DFT results

* Bi(0001)/layered boron nitride-type BN(0001) interface: r2SCAN+rVV10 (remark: this method failed its lab check) separation work 0.27 J/m2, adhesion work (no more than twice the surface energy of the metal) 0.27 J/m2, Young's contact angle 98 °
* C10H11BrN4 in P-1, #2: DFT-HSE06 computed direct gap E_g^dir 4.41 eV, computed E_g^SOC 4.31 eV
* KCuMnSe2S in Cmcm, #63: DFT-r2SCAN potassium electric field gradient (V_zz) 1.71 ×10²¹ V/m², (V_xx − V_yy)/V_zz at the K site 0.39, absolute value of eQV_zz/h at the potassium nucleus 2.49 MHz, highest K NQR frequency 1.28 MHz, copper electric field gradient (V_zz) 0.75 ×10²¹ V/m², (V_xx − V_yy)/V_zz at the Cu site 0.50
* Ag2Al2SeS3 in C2, #5, absolute temperature 300 K: DFT-r2SCAN frequency below which phonons contribute 50% of κ_L 36 cm⁻¹, frequency below which phonons contribute 90% of κ_L 223 cm⁻¹
* Se2F in P1, at 300 K: r2SCAN+rVV10 median group velocity of heat-carrying phonons along the direction of highest thermal conductivity 1.3 km/s, median phonon lifetime (heat-carrying modes, κ_max direction) 2.6 ps
* InRuF6 in C2/m: r2SCAN+rVV10 elastic constant C44 9.9 GPa, elastic constant C55 95.5 GPa, elastic constant C66 6.3 GPa, elastic constant C15 -25.5 GPa, elastic constant C25 18.6 GPa, elastic constant C35 3.5 GPa
* CuAlSe2(110) [I-42d]/LaGaO3(100) [Pnma] heterointerface: r2SCAN+rVV10 with HSE06 band edges valence-band edge of the film above that of the substrate 3.08 eV, conduction-band edge of the film above that of the substrate -0.110 eV
* YbBr2 in Pnnm: MS-PBEl average volume per atom 33.6 A^3/atom [experiment: volume = 33.46 Å³/atom (diffraction)]
* (001) La2Pt3CuSi4 surface in P-4m2, #115, half a layer of La termination above Si and, on the other side, half a layer of La termination above Pt: DFT-r2SCAN average surface formation energy 1.65 J/m2, mean tensile surface stress averaged over in-plane directions 0.9 N/m
* Rb2SCl6 in Fm-3m, #225, +1% [111] uniaxial strain, lateral dimensions fixed: DFT-r2SCAN E_strained − E_unstrained 0.238 meV/atom, stress along the uniaxial loading direction (positive for tension) 0.277 GPa
* BiCoSbO6 in P42nm, #102, absolute temperature 600 K: r2SCAN+U 50% thermal conductivity accumulation frequency at 100 nm grain size 80 cm⁻¹, 90% thermal conductivity accumulation frequency at 100 nm grain size 197 cm⁻¹
* CaZn2N2 in P-3m1, #164, mobile electrons: r2SCAN + SOC Seebeck coefficient (1e+18 cm⁻³ doping, 300 K) -260 μV K⁻¹, Seebeck coefficient (1e+19 cm⁻³ doping, 300 K) -99 μV K⁻¹, Seebeck coefficient (1e+20 cm⁻³ doping, 300 K) -28 μV K⁻¹
* Ni2SbTe in P-6m2, #187: r2SCAN+rVV10 density 8.69 g/cm3, E_hull (compound itself excluded from the hull) 35 meV/atom, cohesive energy E_c 3.96 eV per atom, total density of states (TDOS) at E_F 0.58 per eV per atom
* BaMgAs2 in Fmm2, #42, hole transport: r2SCAN + SOC (remark: The undoped crystal's own electrons and holes change the coefficient by 10 μV/K or more up to 10²⁰ per cm³ at 300 K, up to 10²¹ at 600 K and up to 10²¹ at 900 K, and the second set's often at heavier doping and lower temperature too. Those values, of which some even have their sign reversed, hang on the gap, and on giving electrons and holes the same relaxation time. r2SCAN usually makes a gap too narrow. HSE06 gives these bands a gap of 0.12 eV) Seebeck coefficient (1e+18 cm⁻³ doping, 600 K) -100 μV K⁻¹, Seebeck coefficient (1e+19 cm⁻³ doping, 600 K) -101 μV K⁻¹, Seebeck coefficient (1e+20 cm⁻³ doping, 600 K) -99 μV K⁻¹, Seebeck coefficient (1e+21 cm⁻³ doping, 600 K) 91 μV K⁻¹
* In4SnBi in Pmma: DFT-r2SCAN computed energy band gap 0.00 eV
* Ca2GeS4 in Pnma, #62, hole transport: r2SCAN + SOC maximum PF/τ at 300 K 13 ×10¹⁰ W/(m K² s), maximum PF/τ at 600 K 19 ×10¹⁰ W/(m K² s), maximum PF/τ at 900 K 20 ×10¹⁰ W/(m K² s)
* CaRh2Ge2 in I4/mmm, #139: DFT-r2SCAN Rh–Ge nearest-neighbor distance 2.44 Å, Ca–Ge nearest-neighbor distance 3.21 Å
* Zr2TiAu in P4/mmm, #123: DFT-PBEsol direction-averaged ρλ 14.24 10⁻¹⁶ Ω m², ab-plane ρ × λ 11.52 10⁻¹⁶ Ω m², product of resistivity and electron mean free path along the c direction 26.98 10⁻¹⁶ Ω m², Poisson's ratio (Hill) 0.351, aggregate compressional wave velocity V_P 4.439 km/s, transverse elastic wave velocity in the polycrystal 2.127 km/s
* cubic diamond (carbon), P(C)–H(i) pair: DFT-HSE06 net spin moment at charge +1 1 μB, net spin moment at charge 0 0 μB
* Ti3Ir2NiPb2Si in Amm2: OFR2 computed energy band gap 0.00 eV
* SrAu2GeS4 in I222, #23: GW (G0W0@r2SCAN) computed direct gap E_g^dir 2.28 eV, quasiparticle weight at the valence band maximum 0.78, CBM quasiparticle weight Z 0.81, computed E_g^SOC 1.84 eV, computed SOC-corrected minimum direct gap 2.23 eV
* WRh2Ir in Amm2: DFT-r2SCAN partial DOS of W 5d states at E_F per eV and W atom 0.49, partial DOS of Rh 4d states at E_F per eV and Rh atom 0.79, partial DOS of Ir 5d states at E_F per eV and Ir atom 0.61
* Co2FeSi in Fm-3m: DFT-r2SCAN average volume per atom 11.0 A^3/atom
* CoRuIr2 in I4/mmm, 99Ru Mössbauer spectrum: DFT-r2SCAN isomeric shift of ruthenium referred to Ru metal -0.13 mm/s, Ru quadrupole interaction eQV_zz -0.05 mm/s, ruthenium electric field gradient (V_zz) -0.64 ×10²¹ V/m², (V_xx − V_yy)/V_zz at the Ru site 0.00